First-principles data

compound; symmetry; measured; theory; result
YNiC2; Amm2; YNiC2 (Cm): Debye temperature 582 K (calorimetric, relaxation calorimetry); PET-OMAD-S (machine-learned potential); "polycrystalline shear modulus in the Voigt-Reuss-Hill approximation 89.17 GPa; polycrystalline Young's modulus (Hill) 227.0 GPa; ν (Hill average) 0.273; v_L (polycrystal) 6.889 km s⁻¹; v_t (polycrystal) 3.852 km s⁻¹; θ_D^el 559.9 K"
Y2CdGe2; P4/mbm; -; HSE06; calculated E_gap 0.00 eV
Ti2TaMo2; R-3m; -; r2SCAN; "normalized volume derivative of the magnetic moment, (V/M)(dM/dV) 6.91; bulk modulus B 184 GPa"
TbCuS2; P21/c; -; r2SCAN; "square root of the per-axis mean-square displacement (MSD) of Tb at 0 K 0.034 Å; square root of the per-axis mean-square displacement (MSD) of Cu at 0 K 0.052 Å; square root of the per-axis mean-square displacement (MSD) of S at 0 K 0.049 Å"